Compound, Symmetry, System, Theory, Result, measured
SnInAg2Te4, I-42m, -, r2SCAN+rVV10, bare plasma frequency ω_pl 2.04 eV; Fermi velocity v_F (rms) 3.89 ×10⁵ m/s; ρ·λ 49.2 ×10⁻¹⁶ Ω m²; minimum unscreened plasma frequency 1.10 eV; maximum plasma frequency 2.38 eV; ρ × λ (best axis) 38.1 ×10⁻¹⁶ Ω m², -
Cd4MgSe5, -, "thin (010)-oriented layer, t_film ≈ 9 Å, surface ∥ parent {110}_cubic, outermost Se → S", PBEsol, ionization energy 5.95 eV, -
inverse trirutile WCr2O6(100) surface, P4_2/mnm, -, r2SCAN, specific surface energy 1.50 J/m^2, -
Hg4SiS6, Cc, -, r2SCAN, shear elastic modulus 17.7 GPa; Young's modulus 46.2 GPa; Poisson coefficient 0.31; D_calc 6.47 g/cm3; bulk modulus −V(∂P/∂V) 40.1 GPa; universal elastic anisotropy index 0.08, density = 6.67 g/cm³ (monoclinic)
theta-CuAl2, -, +1.2% (100) biaxial strain, r2SCAN+D3(BJ), volume per atom 14.3 Å^3/atom, unstrained CuAl2 (I4/mcm): volume = 14.96 Å³/atom (diffraction)
Ga2NiTi3C, Fd-3m, -, r2SCAN, imaginary part of the interband dielectric function at 0.5 eV 62; imaginary part of the interband dielectric function at 0.75 eV 43; imaginary part of the interband dielectric function at 1 eV 34; imaginary part of the interband dielectric function at 1.25 eV 29; imaginary part of the interband dielectric function at 1.5 eV 26; imaginary part of the interband dielectric function at 2 eV 19, -
Li2BaTe2, I4/mmm, -, PET-OMat-S+D3(BJ) (machine-learned potential), volume per atom 27.3 Å^3/atom, -
GaPt4Sc2Si3, P-4m2, -, r2SCAN, ρ × λ (worst axis) 16.2 ×10⁻¹⁶ Ω m², -